| compound | symmetry | system | functional | remark | result | observed |
|---|---|---|---|---|---|---|
| Co₃Ce₂Si₅ | Ibam, No. 72 | - | r2SCAN | - | mean Bader basin volume (Ce) 18.1 Å³; mean Bader basin volume (Co) 13.8 Å³; mean Bader basin volume (Si) 14.7 Å³ | - |
| Y3Mg3Cu2Au | P-62m | - | r2SCAN | metallic, and in good metals electrons carry most of the heat | bulk over shear modulus 2.95; longitudinal sound speed 4.16 km/s; transverse sound speed 2.01 km/s; mean sound speed 2.26 km/s; Debye temperature 241 K; minimum lattice thermal conductivity 0.58 W/(m K) | - |
| Mo₂TiC₂ | C2/c, No. 15 | - | r2SCAN | metallic, and in good metals electrons carry most of the heat | bulk over shear modulus 1.59; longitudinal sound speed 7.73 km/s; transverse sound speed 4.52 km/s; mean sound speed 5.02 km/s; Debye temperature 658 K; minimum lattice thermal conductivity 1.8 W/(m K) | - |
| GaPt₂BaGe | I4mm, No. 107 | - | r2SCAN | - | width of hyperbolic range 0.00 eV; mean interband ε2 from 800 to 2500 nm 23 | - |
| Zn₆PdSr₂ | P3̄m1, No. 164 | - | r2SCAN | - | interband ε2 (3 eV) 6.8; interband ε2 (5 eV) 3.6 | - |
| La3InTe6 | Pnnm | - | r2SCAN+rVV10 | - | density 6.51 g/cm³; energy above competing phases 9 meV/atom; cohesive energy 4.55 eV/atom | - |
| RuPrSi | P4/nmm, No. 129 | - | r2SCAN | - | absorption of a small sphere in water (400 to 700 nm) 15 μm²/μm³; absorption of a small sphere in water (700 to 1350 nm) 7.5 μm²/μm³ | - |
| Ag₃RhMg₆ | P2₁/m, No. 11 | - | r2SCAN | - | mean Bader basin volume (Mg) 6.7 Å³; mean Bader basin volume (Rh) 40.3 Å³; mean Bader basin volume (Ag) 32.8 Å³ | - |
| Ta2V3Ni | R-3m | - | optB88-vdW | - | theoretical band gap 0.0 eV | - |
| Al₂Sr₃As₄ | C2/c, No. 15 | O_As, Wyckoff position 8f (0.16, 0.08, 0.57), at the chemical potential limit most favorable to the defect | r2SCAN+rVV10 with HSE06 band edges | further charges may be stable | formation energy with Fermi level in mid gap 1.66 eV | - |
| Sc6Te3Se2S | C2/m | - | r2SCAN | - | mean Bader basin volume (Sc) 12.0 Å³; mean Bader basin volume (Te) 36.7 Å³; mean Bader basin volume (Se) 30.2 Å³; mean Bader basin volume (S) 26.3 Å³ | - |
| Au₄IrSc₅ | P4/mmm, No. 123 | - | r2SCAN | - | volume 19 Å³ per atom | - |
| monoclinic CuAl(001)/tetragonal BaTiO₃(100) stack | - | - | r2SCAN+rVV10 with HSE06 band edges | this method failed a lab check: a barrier's change between two metals on one substrate | electron barrier 0.14 eV; hole barrier 3.15 eV | - |
| C₂₀H₁₂N₂O₈ | P1̄, No. 2 | - | r2SCAN+rVV10 | - | hole mass (at 13° from the normal to the ab plane) 7.3 m_e; hole mass (at 11° from [1−10]) 21 m_e | - |
| YCsAs₂S₇ | C2, No. 5 | - | HSE06 | - | theoretical least direct gap 2.64 eV; theoretical band gap with spin-orbit coupling 2.64 eV | - |
| BaRh2Bi2 | Fddd | - | r2SCAN+rVV10 | - | interband ε2 (0.5 eV) 50; interband ε2 (0.75 eV) 30; interband ε2 (1 eV) 24; interband ε2 (1.25 eV) 19; interband ε2 (1.5 eV) 19; interband ε2 (2 eV) 14 | - |
| BiCaSr₂O₆ | P2₁/c, No. 14 | - | r2SCAN | - | bulk over shear modulus 2.35; longitudinal sound speed 5.29 km/s; transverse sound speed 2.75 km/s; mean sound speed 3.08 km/s; Debye temperature 371 K; minimum lattice thermal conductivity 0.98 W/(m K) | - |
| KAg₃CdC₆N₆ | P312, No. 149 | - | HSE06 | - | theoretical least direct gap 3.56 eV; theoretical band gap with spin-orbit coupling 3.52 eV | - |
| BiCdAsO₅ | P1̄, No. 2 | - | LDA | - | electron effective mass 1.12 electron masses | - |
| paralstonite BaCaC₂O₆ | - | - | r2SCAN | - | shear modulus 28.2 GPa; Young's modulus 74.1 GPa; Poisson ratio 0.31; density 3.70 g/cm³; hydrostatic bulk modulus 63.4 GPa; universal anisotropy index 0.34 | density 3.62 g/cm³ (paralstonite, X-ray density, X-ray cell), bulk modulus 60 GPa (alstonite, earlier experiment) |
| beta-K₂CO₃ | - | Ba_K, Wyckoff 4e, fractional coordinates (0, 0.33, 0.25), defect formation energy minimized over allowed chemical potentials | r2SCAN with HSE06 band edges | further charges may be stable | formation energy with Fermi level at valence band top (charge +1) -3.08 eV; formation energy with Fermi level at valence band top (charge -1) 7.31 eV | - |
| Al₃Rh₂Ir | P4/mmm, No. 123 | neutral Ir_Al (next to 8 Rh), calculated in a cell of 24 atoms | HSE03 | - | density of states within about 0.4 eV of the Fermi level 0.308 states/eV per atom | - |
| C₁₁H₄O₃S₂ | P2₁, No. 4 | - | r2SCAN+rVV10 | - | bulk modulus 15 GPa | - |
| Tc₂Dy₂O₇ | Fd3̄m, No. 227 | - | r2SCAN | - | rms displacement along one axis at 298 K (Dy) 0.074 Å; rms displacement along one axis at 298 K (Tc) 0.053 Å; rms displacement along one axis at 298 K (O) 0.074 Å | - |